formula, symmetry, system, theory, remark, result, measured
cubic Ti3Zn2O8, P4332, "neutral V_O defect, Wyckoff 8c, x = 0.39, y = 0.39, z = 0.39, oxygen-rich", r2SCAN, -, unrelaxed E_form 5.76 eV; change in net magnetic moment 0.0 μ_B, -
C15 Zn2Mg, Fd-3m, -, r2SCAN, -, mean net atomic charge of Mg from Bader analysis 1.56 e; mean net atomic charge of Zn from Bader analysis -0.78 e, -
cubic V12GeAs3, Fm-3, -, PBEsol, -, atomic volume 12.9 Å³ per atom, -
orthorhombic ErLaS3, Pnma, -, HSE06, 4f levels left out, calculated E_gap 1.62 eV, band gap 1.6 eV (diffuse reflectance)
KSbI4, C2/m, -, SevenNet-0+D3(BJ) (machine-learned potential), -, E_f -1.04 eV atom⁻¹, -
triclinic RuN4, P-1, -, r2SCAN, -, atomic volume 8.4 Å³ per atom, -
hexagonal Ni8ZrLaB2, P6/mmm, -, r2SCAN, -, real relative permittivity (n² − k²) at 633 nm -5.9; imaginary part of the dielectric function at 633 nm 25, -
triclinic WAu2SiTe5, P1, -, r2SCAN+rVV10, -, E_f 0.03 eV atom⁻¹, -